Crystal & Symmetry & Case & Method & Remark & Electrical resistivity at 300 K [micro-ohm cm] & measured \\
\hline
TiWAlC & P-6m2 & - & PBEsol & - & 40.7 & - \\
LiMg & P4/mmm & (1,1) superlattice & PBEsol & - & 6.7 & - \\
LaGa2Al2 & I4/mmm & - & r2SCAN & - & 20.8 & - \\
Ti2Ag & I4/mmm & -1.5% (001) biaxial strain & PBEsol & - & 26.4 & - \\
ZrBeZn & P63mc & - & r2SCAN & - & 33.5 & - \\
LaAlSi & P-6m2 & - & r2SCAN & - & 35.7 & - \\
C54 TiSi2 & Fddd & +1.5% uniaxial strain along [010], other dimensions held & PBEsol & - & 11.7 & TiSi2 (Fddd): resistivity = 17 μΩ cm (silicide on bulk Si) \\
ZrMoN2 & P-6m2 & - & PBEsol & - & 79.2 & - \\
Zr2CuSb3 & P-4m2 & - & r2SCAN & - & 40.6 & - \\
AlB2-type zirconium diboride & P6/mmm & - & PBEsol & - & 4.8 & resistivity = 10 μΩ cm (AlB2-type hexagonal, ceramic, 300 K, four-probe ac resistivity) \\
rock-salt yttrium monosulfide & Fm-3m & - & PBEsol & doubtful & 19.5 & - \\
LaIrAs & I41md & - & PBEsol & - & 135.0 & - \\
Sc2TcZn & Fm-3m & - & PBEsol & - & 22.5 & - \\
TiAl3-type TaGa3 & - & - & PBEsol & - & 27.6 & - \\
Pd5InGe & P4/mmm & - & r2SCAN & - & 7.3 & - \\
CsZn2Sb2 & I4/mmm & - & PBEsol & - & 41.2 & - \\
Ti3SnB4 & P-6m2 & - & PBEsol & - & 12.5 & - \\
PtAgCu2 & I-4m2 & - & PBEsol & - & 3.4 & - \\
TaMo2N3 & P-62m & - & PBEsol & - & 23.3 & - \\
LiPt2Cu2 & R-3m & - & r2SCAN & - & 4.4 & - \\
PtSb & P63/mmc & on the lattice of NiSb & PBEsol & - & 12.3 & - \\
Hf2RuC & P63/mmc & constrained to the Ti2RuC lattice & PBEsol & - & 16.2 & - \\
platinum & - & (001) in-plane biaxial strain of +3%, no out-of-plane cell relaxation & r2SCAN & - & 16.7 & unstrained Pt (fcc, Fm-3m): resistivity = 9.83 μΩ cm (293 K) \\
CsCl-type ZnY & - & - & PBEsol & - & 65.3 & resistivity = 30 μΩ cm (β' (ordered beta-brass type), single crystal, 298 K, approximate value) \\